DFT results

In5Al3Sb8 [Amm2]; GGA-PBEsol; calculated widest DOS gap near the Fermi level E_F: 0.250 eV; calculated HOMO-LUMO energy gap ΔE_HL: 0.250 eV
CsAgSe₄ [P2₁2₁2₁, orthorhombic], neutral selenium monovacancy (V_{Se}) (next to 1 Ag and 1 Se), 24 atoms per supercell; HSE; calculated widest DOS gap near the Fermi level E_F: 1.843 eV; calculated HOMO-LUMO energy gap ΔE_HL: 1.843 eV; vs experiment: undoped CsAgSe4 (P212121): band gap 1.63 eV (optical diffuse reflectance)
calcium tungsten oxide [P2/c, monoclinic], silver replacing calcium (Ag_{Ca}), 1 out of 4; v2-sregTM; calculated widest DOS gap near the Fermi level E_F: 2.391 eV; calculated HOMO-LUMO energy gap ΔE_HL: 0.000 eV
HfSn2GeO8 [P-4m2], neutral O vacancy (next to 1 Ge and 2 Sn), 24-atom cell; GW (G0W0@r²SCAN); calculated widest DOS gap near the Fermi level E_F: 2.831 eV; calculated HOMO-LUMO energy gap ΔE_HL: 2.831 eV
bismuth orthosilicate [I-43d, cubic], gallium replacing bismuth (Ga_{Bi}), 1 out of 8; DFT-LDA; calculated widest DOS gap near the Fermi level E_F: 2.678 eV; calculated HOMO-LUMO energy gap ΔE_HL: 2.678 eV; vs experiment: undoped Bi4Si3O12 (I-43d): optical gap 4.35 eV (single crystal, transmission cut-off wavelength)
Mg₅ZnO₆ [P-3m1, trigonal], mercury replacing zinc (Hg_{Zn}), 1 out of 4; HSE; calculated widest DOS gap near the Fermi level E_F: 3.934 eV; calculated HOMO-LUMO energy gap ΔE_HL: 3.934 eV
CaYAgS₃ [P2₁/m, monoclinic]; r²SCAN; calculated widest DOS gap near the Fermi level E_F: 1.353 eV; calculated HOMO-LUMO energy gap ΔE_HL: 1.353 eV
Rb₂ZrCl₂I₄ [C2/m, monoclinic]; HSE; calculated widest DOS gap near the Fermi level E_F: 2.933 eV; calculated HOMO-LUMO energy gap ΔE_HL: 2.933 eV